Simulation summary

When BaAl2Si2O8 (C2/c) is calculated with DFT (r2SCAN), the heat capacity at constant volume (50 K) is 39 J/(mol K), the heat capacity at constant volume (100 K) is 88 J/(mol K), the heat capacity at constant volume (200 K) is 161 J/(mol K), the heat capacity at constant volume (298 K) is 211 J/(mol K), the heat capacity at constant volume (600 K) is 281 J/(mol K) and the heat capacity at constant volume (1000 K) is 307 J/(mol K).
We ran r2SCAN+rVV10 on AuSeO3 (P-1) and found that its heat capacity at constant volume (50 K) is 26.5 J/(mol K), its heat capacity at constant volume (100 K) is 48.5 J/(mol K), its heat capacity at constant volume (200 K) is 77.5 J/(mol K), its heat capacity at constant volume (298 K) is 95.0 J/(mol K), its heat capacity at constant volume (600 K) is 115.0 J/(mol K) and its heat capacity at constant volume (1000 K) is 121.0 J/(mol K).
When CsGdCdTe3 (Cmcm) is calculated with r2SCAN+rVV10, the heat capacity at constant volume (50 K) is 90.6 J/(mol K), the heat capacity at constant volume (100 K) is 129.0 J/(mol K), the heat capacity at constant volume (200 K) is 144.0 J/(mol K), the heat capacity at constant volume (298 K) is 147.0 J/(mol K), the heat capacity at constant volume (600 K) is 148.8 J/(mol K) and the heat capacity at constant volume (1000 K) is 149.4 J/(mol K).
When NdAg2In (Fm-3m) is calculated with DFT (r2SCAN), the heat capacity at constant volume (50 K) is 59.2 J/(mol K), the heat capacity at constant volume (100 K) is 85.6 J/(mol K), the heat capacity at constant volume (200 K) is 96.0 J/(mol K), the heat capacity at constant volume (298 K) is 98.0 J/(mol K), the heat capacity at constant volume (600 K) is 99.2 J/(mol K) and the heat capacity at constant volume (1000 K) is 99.6 J/(mol K).
We ran r2SCAN+rVV10 on ordered BaSe0.75S0.25 (R-3m) and found that its heat capacity at constant volume (50 K) is 25.2 J/(mol K), its heat capacity at constant volume (100 K) is 40.6 J/(mol K), its heat capacity at constant volume (200 K) is 47.2 J/(mol K), its heat capacity at constant volume (298 K) is 48.6 J/(mol K), its heat capacity at constant volume (600 K) is 49.6 J/(mol K) and its heat capacity at constant volume (1000 K) is 49.8 J/(mol K).
When AgK2P (Cmcm) is calculated with r2SCAN+rVV10, the heat capacity at constant volume (50 K) is 43.6 J/(mol K), the heat capacity at constant volume (100 K) is 73.6 J/(mol K), the heat capacity at constant volume (200 K) is 91.2 J/(mol K), the heat capacity at constant volume (298 K) is 95.6 J/(mol K), the heat capacity at constant volume (600 K) is 98.8 J/(mol K) and the heat capacity at constant volume (1000 K) is 99.2 J/(mol K).
When copper selenophosphate (Cu3PSe4) (I-42m) is calculated with DFT (r2SCAN), the heat capacity at constant volume (50 K) is 68.0 J/(mol K), the heat capacity at constant volume (100 K) is 130.4 J/(mol K), the heat capacity at constant volume (200 K) is 174.4 J/(mol K), the heat capacity at constant volume (298 K) is 187.2 J/(mol K), the heat capacity at constant volume (600 K) is 196.0 J/(mol K) and the heat capacity at constant volume (1000 K) is 198.4 J/(mol K).
When RbKN2O6 (C2/c) is calculated with DFT (r2SCAN), the heat capacity at constant volume (50 K) is 76 J/(mol K), the heat capacity at constant volume (100 K) is 122 J/(mol K), the heat capacity at constant volume (200 K) is 149 J/(mol K), the heat capacity at constant volume (298 K) is 168 J/(mol K), the heat capacity at constant volume (600 K) is 211 J/(mol K) and the heat capacity at constant volume (1000 K) is 232 J/(mol K).
When HfMnCuSe4 (Imma) is calculated with DFT (r2SCAN), the heat capacity at constant volume (50 K) is 66.5 J/(mol K), the heat capacity at constant volume (100 K) is 125.3 J/(mol K), the heat capacity at constant volume (200 K) is 159.6 J/(mol K), the heat capacity at constant volume (298 K) is 167.3 J/(mol K), the heat capacity at constant volume (600 K) is 172.9 J/(mol K) and the heat capacity at constant volume (1000 K) is 173.6 J/(mol K).
When GaFe (R-3m) is calculated with DFT (r2SCAN), the heat capacity at constant volume (50 K) is 12.2 J/(mol K), the heat capacity at constant volume (100 K) is 30.2 J/(mol K), the heat capacity at constant volume (200 K) is 43.2 J/(mol K), the heat capacity at constant volume (298 K) is 46.6 J/(mol K), the heat capacity at constant volume (600 K) is 49.0 J/(mol K) and the heat capacity at constant volume (1000 K) is 49.6 J/(mol K).
We ran DFT (r2SCAN) on MgZn2-type Au2K and found that its heat capacity at constant volume (50 K) is 43.2 J/(mol K), its heat capacity at constant volume (100 K) is 63.3 J/(mol K), its heat capacity at constant volume (200 K) is 71.7 J/(mol K), its heat capacity at constant volume (298 K) is 73.2 J/(mol K), its heat capacity at constant volume (600 K) is 74.4 J/(mol K) and its heat capacity at constant volume (1000 K) is 74.7 J/(mol K).
We ran r2SCAN+rVV10 on CdBiSe2Br (Pnma) and found that its heat capacity at constant volume (50 K) is 64.0 J/(mol K), its heat capacity at constant volume (100 K) is 100.5 J/(mol K), its heat capacity at constant volume (200 K) is 117.5 J/(mol K), its heat capacity at constant volume (298 K) is 121.5 J/(mol K), its heat capacity at constant volume (600 K) is 124.0 J/(mol K) and its heat capacity at constant volume (1000 K) is 124.5 J/(mol K).
We ran DFT (r2SCAN) on berlinite (AlPO4) (P3121) and found that its heat capacity at constant volume (50 K) is 14.4 J/(mol K), its heat capacity at constant volume (100 K) is 34.8 J/(mol K), its heat capacity at constant volume (200 K) is 67.2 J/(mol K), its heat capacity at constant volume (298 K) is 90.0 J/(mol K), its heat capacity at constant volume (600 K) is 124.8 J/(mol K) and its heat capacity at constant volume (1000 K) is 139.2 J/(mol K). In experiments on it, the heat capacity is 93.18 J/(mol K) (298.15 K, evaluated compilation).
When Sn3MnBa4O12 (Im-3m) is calculated with r2SCAN+U, the heat capacity at constant volume (50 K) is 72 J/(mol K), the heat capacity at constant volume (100 K) is 198 J/(mol K), the heat capacity at constant volume (200 K) is 346 J/(mol K), the heat capacity at constant volume (298 K) is 412 J/(mol K), the heat capacity at constant volume (600 K) is 472 J/(mol K) and the heat capacity at constant volume (1000 K) is 488 J/(mol K).
We ran r2SCAN+rVV10 on ZnSr2SbP (P2_1/m) and found that its heat capacity at constant volume (50 K) is 52.5 J/(mol K), its heat capacity at constant volume (100 K) is 90.0 J/(mol K), its heat capacity at constant volume (200 K) is 112.5 J/(mol K), its heat capacity at constant volume (298 K) is 119.0 J/(mol K), its heat capacity at constant volume (600 K) is 123.0 J/(mol K) and its heat capacity at constant volume (1000 K) is 124.0 J/(mol K).
We ran r2SCAN+U on MoVO2 (Pc) and found that its heat capacity at constant volume (50 K) is 11.6 J/(mol K), its heat capacity at constant volume (100 K) is 32.4 J/(mol K), its heat capacity at constant volume (200 K) is 62.8 J/(mol K), its heat capacity at constant volume (298 K) is 78.8 J/(mol K), its heat capacity at constant volume (600 K) is 93.6 J/(mol K) and its heat capacity at constant volume (1000 K) is 97.6 J/(mol K).
When aluminum phosphide (AlP) (P4_2/mnm) is calculated with DFT (r2SCAN), the heat capacity at constant volume (50 K) is 5.8 J/(mol K), the heat capacity at constant volume (100 K) is 16.8 J/(mol K), the heat capacity at constant volume (200 K) is 33.6 J/(mol K), the heat capacity at constant volume (298 K) is 41.0 J/(mol K), the heat capacity at constant volume (600 K) is 47.4 J/(mol K) and the heat capacity at constant volume (1000 K) is 49.0 J/(mol K). Measurements on AlP (F-43m) find a heat capacity of 10 cal/(mol K) (298 K).
When Cu7Mn (Fm-3m) is calculated with DFT (r2SCAN), the heat capacity at constant volume (50 K) is 48.8 J/(mol K), the heat capacity at constant volume (100 K) is 125.6 J/(mol K), the heat capacity at constant volume (200 K) is 175.2 J/(mol K), the heat capacity at constant volume (298 K) is 188.0 J/(mol K), the heat capacity at constant volume (600 K) is 196.8 J/(mol K) and the heat capacity at constant volume (1000 K) is 198.4 J/(mol K).
When Ba(SCN)2 (C2/c) is calculated with DFT (r2SCAN), the heat capacity at constant volume (50 K) is 52.5 J/(mol K), the heat capacity at constant volume (100 K) is 86.1 J/(mol K), the heat capacity at constant volume (200 K) is 115.5 J/(mol K), the heat capacity at constant volume (298 K) is 131.6 J/(mol K), the heat capacity at constant volume (600 K) is 151.9 J/(mol K) and the heat capacity at constant volume (1000 K) is 162.4 J/(mol K).
When Cs3Pb2C3O9I (C2/m) is calculated with DFT (r2SCAN), the heat capacity at constant volume (50 K) is 157 J/(mol K), the heat capacity at constant volume (100 K) is 232 J/(mol K), the heat capacity at constant volume (200 K) is 288 J/(mol K), the heat capacity at constant volume (298 K) is 322 J/(mol K), the heat capacity at constant volume (600 K) is 389 J/(mol K) and the heat capacity at constant volume (1000 K) is 423 J/(mol K).
We ran r2SCAN+U on Ni2Sr3O5 (Immm) and found that its heat capacity at constant volume (50 K) is 31 J/(mol K), its heat capacity at constant volume (100 K) is 99 J/(mol K), its heat capacity at constant volume (200 K) is 176 J/(mol K), its heat capacity at constant volume (298 K) is 209 J/(mol K), its heat capacity at constant volume (600 K) is 238 J/(mol K) and its heat capacity at constant volume (1000 K) is 245 J/(mol K).
When Cs3SiF7 (P4/mbm) is calculated with DFT (r2SCAN), the heat capacity at constant volume (50 K) is 97 J/(mol K), the heat capacity at constant volume (100 K) is 145 J/(mol K), the heat capacity at constant volume (200 K) is 199 J/(mol K), the heat capacity at constant volume (298 K) is 229 J/(mol K), the heat capacity at constant volume (600 K) is 260 J/(mol K) and the heat capacity at constant volume (1000 K) is 268 J/(mol K).
When NiZnF6 (R-3) is calculated with r2SCAN+U, the heat capacity at constant volume (50 K) is 24.8 J/(mol K), the heat capacity at constant volume (100 K) is 69.6 J/(mol K), the heat capacity at constant volume (200 K) is 129.6 J/(mol K), the heat capacity at constant volume (298 K) is 159.2 J/(mol K), the heat capacity at constant volume (600 K) is 187.2 J/(mol K) and the heat capacity at constant volume (1000 K) is 195.2 J/(mol K).
When Sc6Ru7Al16 (Fm-3m) is calculated with DFT (r2SCAN), the heat capacity at constant volume (50 K) is 104 J/(mol K), the heat capacity at constant volume (100 K) is 328 J/(mol K), the heat capacity at constant volume (200 K) is 566 J/(mol K), the heat capacity at constant volume (298 K) is 644 J/(mol K), the heat capacity at constant volume (600 K) is 702 J/(mol K) and the heat capacity at constant volume (1000 K) is 716 J/(mol K).